1T-TiTe2 (space group No. 164), +0.5% uniaxial strain parallel to [11-20] / vdW-DF2 / volume per atom: 31.4 Å³ per atom [measured: unstrained TiTe2 (P-3m1): volume = 26.76 Å³/atom (diffraction)]
Rh2CoBi (space group No. 139), parallel spins / r2SCAN meta-GGA / volume per atom: 15.5 Å³ per atom
K2NiF4-type Ba2SnO4, (001) biaxial strain, ε = -1.6% / optB88-vdW / volume per atom: 16.9 Å³ per atom [measured: unstrained Ba2SnO4 (I4/mmm): volume = 16.17 Å³/atom (diffraction)]
BaAuGa2 (space group No. 166) / r2SCAN meta-GGA / volume per atom: 25.5 Å³ per atom
Fe2CoGe (space group F-43m), +1% uniaxial strain along [001] / r2SCAN meta-GGA / volume per atom: 11.6 Å³ per atom
TlNO3 (space group No. 160) / r2SCAN meta-GGA (remark: doubtful: it relaxed to a cell whose proportions differ from the given one's by over 8%) / volume per atom: 16.5 Å³ per atom [measured: TlNO3 (Pnma): volume = 15.61 Å³/atom (300 K, diffraction)]
CePd6Cd (space group P4/mmm) / r2SCAN meta-GGA / volume per atom: 16.7 Å³ per atom
GeSe (space group P63/mmc) / HSE12s / volume per atom: 22.5 Å³ per atom [measured: GeSe (Pnma): volume = 22.57 Å³/atom (diffraction)]
Heusler Mn2VGa (space group No. 225) / DFT (PBE) / volume per atom: 12.3 Å³ per atom [measured: volume = 14.15 Å³/atom (diffraction)]
SbOBr (space group P4/nmm), +4.5% biaxial strain in the (001) plane / HSE06+D3 / volume per atom: 20.9 Å³ per atom
Mg3LaZr2 (space group No. 123) / SevenNet-l3i5 (machine-learned potential) / volume per atom: 24.7 Å³ per atom
MgMnGe (space group P4/nmm) / r2SCAN meta-GGA / volume per atom: 17.5 Å³ per atom [measured: volume = 17.21 Å³/atom (diffraction)]
TiS2 (space group No. 194) / GFN1-xTB (tight binding) (remark: doubtful: it relaxed to a cell whose proportions differ from the given one's by over 8%) / volume per atom: 17.1 Å³ per atom [measured: TiS2 (C2/m): volume = 39.12 Å³/atom (diffraction)]
Fe7Pt (space group No. 47) / DFT (PBEsol) / volume per atom: 11.8 Å³ per atom
Pb2As2S3Po2 (space group No. 164) / rVV10 / volume per atom: 27.8 Å³ per atom
Ba2TiTaO6 (space group No. 225), at 1.5 GPa / WC / volume per atom: 13.1 Å³ per atom
AgInF6 (space group No. 148) / r2SCAN meta-GGA / volume per atom: 13.9 Å³ per atom
PdSn4 (space group No. 68) / MACE-MPA-0 (machine-learned potential) / volume per atom: 24.6 Å³ per atom [measured: volume = 23.55 Å³/atom (diffraction)]
CdHg2ZnTe4 (space group P-4m2), +2% biaxial strain in the (110) plane / r²SCAN+rVV10+SOC / volume per atom: 33.2 Å³ per atom
ordered LaTe0.5Se0.125S0.375 (space group No. 166) / r²SCAN+rVV10 / volume per atom: 29.7 Å³ per atom
Ti2Ga (space group P63/mmc) / LAK / volume per atom: 16.8 Å³ per atom [measured: volume = 16.15 Å³/atom (diffraction)]
ordered Sn0.6Ge0.4S2 (space group No. 164), (0001) biaxial strain, ε = -0.8% / rev-vdW-DF2 / volume per atom: 21.7 Å³ per atom
tetragonal Ru2Ge3 / HSE06 hybrid DFT / volume per atom: 15.0 Å³ per atom [measured: volume = 14.76 Å³/atom (diffraction)]
Zr2ZnN (space group No. 63) / DFT (PBEsol) / volume per atom: 15.2 Å³ per atom
Ca2Rh3IrGa4 (space group P-4m2) / r2SCAN meta-GGA / volume per atom: 18.1 Å³ per atom
Ru3Rh (space group Pm-3m) / PET-OMAD-S (machine-learned potential) / volume per atom: 13.4 Å³ per atom
Ti2MoSi6 (space group C222) / r2SCAN meta-GGA / volume per atom: 13.7 Å³ per atom
Mn2RuSn (space group No. 119) / r2SCAN meta-GGA / volume per atom: 15.4 Å³ per atom
NiP2O6 (space group No. 15) / r²SCAN+U / volume per atom: 11.1 Å³ per atom
Pt2Be2Tl (space group No. 139) / r2SCAN meta-GGA / volume per atom: 16.2 Å³ per atom
PbSc2Te4 (space group No. 63) / r²SCAN+rVV10 / volume per atom: 30.3 Å³ per atom
LiOH (space group No. 129) / r2SCAN meta-GGA / volume per atom: 8.8 Å³ per atom [measured: volume = 9.08 Å³/atom (diffraction)]